compound  symmetry  case  method  remark  result  experiment
Fe₃MnMo₂  P6₃/mmc, hexagonal  -  r²SCAN  -  volume 13 A^3/atom  -
BiPdNd  F4̄3m, cubic  -  HSE  -  σ/τ at zero doping and T = 300 K 0.0067 ×10¹⁸ per Ω m s; σ/τ at zero doping and T = 600 K 0.47 ×10¹⁸ per Ω m s; σ/τ at zero doping and T = 900 K 2.4 ×10¹⁸ per Ω m s  -
NbMgF₆  C2/m, monoclinic  -  r²SCAN  -  energy above the convex hull 11 meV per atom; atomisation energy per atom 5.15 eV atom⁻¹; crystallographic density Dx 3.32 g/cm^3  -
Co₂MnGe  Fm3̄m, cubic  under biaxial strain of +2% in the (111) plane  GGA-PBEsol  -  length of lattice vector a 5.708 Å; crystallographic density Dx 8.772 g/cm^3; mean nearest-neighbor separation 2.418 Å; shortest Co–neighbor distance in the first coordination shell 2.415 Å; longest Co bond length in the first coordination shell 2.490 Å; strain along the (111) plane normal -1.124 %  unstrained Co2MnGe (Fm-3m): a = 5.75 Å (polycrystal, X-ray diffraction)
Co₂MgAsP  I4mm, tetragonal  -  LDA+SOC  -  calculated energy band gap 0.0 eV  -
Zn₄Au₃MgCa₂  P4̄m2, tetragonal  -  r²SCAN  -  Ca 3d projected DOS at the Fermi level (states/eV per Ca atom) 0.62; Au 5d projected DOS at the Fermi level (states/eV per Au atom) 0.060; Zn 3d projected DOS at the Fermi level (states/eV per Zn atom) 0.005  -
Al(100) on NdAlO₃(011̄2), fit 3  -  -  r²SCAN+rVV10  -  d_min (film–substrate) 1.75 Å; dipole potential step across the interface 2.33 eV  -
CoSr₃ON₂  P4/mmm, tetragonal  -  r²SCAN  -  magnitude of the O quadrupole coupling constant 0.887 MHz; max. NQR freq. (O) 0.266 MHz; electric field gradient (EFG) Vzz at nitrogen nuclei -1.90 ×10²¹ V/m²; asymmetry parameter of the electric field gradient at N 0.04; magnitude of the N quadrupole coupling constant 0.937 MHz; max. NQR freq. (N) 0.711 MHz  -
Al₅Ag₃  Amm2, orthorhombic  -  r²SCAN  -  bare Drude plasma energy 6.84 eV; minimum unscreened ħω_p over polarizations 6.49 eV; lowest plasmon energy ħω_pl 12.90 eV; localized surface plasmon resonance quality factor −ε1/ε2 at 633 nm 1.1; solar absorptance αs (opaque) 19 %; VLT (10 nm film) 16 %  -
ZnO(0001)A on top of Tm₂O₂S(0001)  -  -  r²SCAN+rVV10 with HSE06 band edges  4f levels left out  valence-band offset (ZnO minus Tm₂O₂S) -0.582 eV; conduction-band offset (ZnO minus Tm₂O₂S) -2.19 eV  -
NiAu4Zn2  I4/mmm  -  r²SCAN  -  average Bader charge of Ni 0.20 e; average Bader charge of Au -0.37 e; average Bader charge of Zn 0.64 e  -
Ni5Pd3  P4/mmm  -  r²SCAN  -  average Bader charge of Ni 0.06 e; average Bader charge of Pd -0.10 e  -